Simulation summary

At the v2-sregTM level, AsPSnZn (space group R3m) shows a computed band-gap energy of 0.19 eV.

According to HSE06 hybrid DFT, BaCs2Te4Zn2 (space group C2/m) has a computed band-gap energy of 2.14 eV.

According to HSE06 hybrid DFT, Bi4LaScY2 (space group P2/m) has a computed band-gap energy of 0.00 eV.

According to HSE06 hybrid DFT, As2Ga5PSb2 (space group R3m) (on the lattice of In5PAs2Sb2) has a computed band-gap energy of 0.00 eV.

At the HSE06 hybrid DFT level, C5H18CeClO10 (space group P-1) shows a computed band-gap energy of 4.47 eV.

According to r2SCAN meta-GGA, FeHfMnRh (space group P-42m) has a computed band-gap energy of 0.00 eV.

At the HSE06 hybrid DFT level, Ge2LaNiSn (space group I4mm) (on the lattice of LaPtGe2Sn) shows a computed band-gap energy of 0.00 eV.

At the PBEsol+SOC level, Cs2MnF4 (cesium tetrafluoromanganate(II)) (space group I4/mmm) (remark: not the ground state) shows a computed band-gap energy of 1.94 eV.

At the r2SCAN meta-GGA level, Ag6InSb (space group P-6m2) shows a computed band-gap energy of 0.00 eV.

According to HSE06 hybrid DFT, Cd3HgSe4 (space group P-4m2) has a computed band-gap energy of 1.04 eV.

At the HSE06 hybrid DFT level, C15H14O4 (space group P-1) shows a computed band-gap energy of 4.02 eV.

At the r2SCAN meta-GGA level, AsIrLaRuSi (space group P4mm) (2 + 2 superlattice) shows a computed band-gap energy of 0.00 eV.

At the rMS-RPBEl level, Al4As3In3P4 (space group R3m) shows a computed band-gap energy of 0.91 eV.

At the DFT-LDA level, Pb3SSnTe3 (space group Cm) shows a computed band-gap energy of 0.52 eV.

At the HSE12 level, CoPtPd2 (space group I-4m2) (on the lattice of CoPtNi2) shows a computed band-gap energy of 0.00 eV.

At the HSE06 hybrid DFT level, Ag2Se2SnTe (space group Cmc2_1) shows a computed band-gap energy of 0.75 eV.

At the HSE06 hybrid DFT level, 3R-niobium(IV) sulfide shows a computed band-gap energy of 0.53 eV. In experiments on NbS2 (P63/mmc), the band gap is 0 eV (a metal, no gap).

According to DFT (PBEsol), Al3CoPt2 (space group P4/mmm) (+1.5% uniaxial strain along [110], other dimensions held) has a computed band-gap energy of 0.00 eV.

At the HSE06 hybrid DFT level, a random solid solution of Cd0.75Ge0.25Se (space group P6_3mc) (remark: The cell didn't keep the structure that is given, since its atoms moved up to 1.9 Å from their sites and it was strained by 5%, so its values are those of a distorted form) shows a computed band-gap energy of 1.50 eV.

According to HSE06 hybrid DFT, AgCl8Co2Rb3 (space group P-3m1) has a computed band-gap energy of 4.01 eV.

At the GW (G0W0 from HSE06) level, Ge3Te2Se (space group P-3m1) shows a computed band-gap energy of 0.41 eV.

According to GW (G0W0 from r2SCAN), Ba4O12TiZr3 (space group I4mm) has a computed band-gap energy of 4.53 eV.

At the DFT-LDA level, CaGa2PdSn (space group I4mm) (on the lattice of CaPdGa2Ge) shows a computed band-gap energy of 0.00 eV.

According to evGW0@r2SCAN, ClCsHORb (space group P1) has a computed band-gap energy of 6.02 eV.

According to PBEsol+D3(BJ), GaPSe4 (space group P-42c) (at 1 GPa) (remark: doubtful: it relaxed to a cell whose proportions differ from the given one's by over 8%) has a computed band-gap energy of 0.87 eV.

At the HSE06 hybrid DFT level, AsGa3Se2Te (space group Cm) shows a computed band-gap energy of 0.92 eV.

According to r2SCAN meta-GGA, Ni2P2YZr (space group P6_3/mmc) has a computed band-gap energy of 0.00 eV.

According to HSE06 hybrid DFT, Na4PoSe (space group P4/mmm) has a computed band-gap energy of 2.12 eV.

At the DFT (PBEsol) level, zinc-blende GeSi (+1.5% uniaxial strain along [110]) shows a computed band-gap energy of 0.32 eV. Measurements on Si0.5Ge0.5 (alloy, amorphous) find an optical gap of 1.45 eV (film, hydrogenated a-Si,Ge:H, about 50 at.% Ge, glow discharge, Tauc plot).

At the r2SCAN+rVV10 level, S4SnSr2 (space group P2_1/m) shows a computed band-gap energy of 2.56 eV.

At the r2SCAN meta-GGA level, GePd5 (space group C2/m) shows a computed band-gap energy of 0.00 eV.

According to HSE06 hybrid DFT, Co3La4MnO12 (space group P-1) (remark: In HSE06's run a moment on Co fell from 1.60 to 0.13 μB. In many like cases that we examined, a state that kept its moment lay lower in HSE06, so this gap may be a higher state's, and far off) has a computed band-gap energy of 1.14 eV.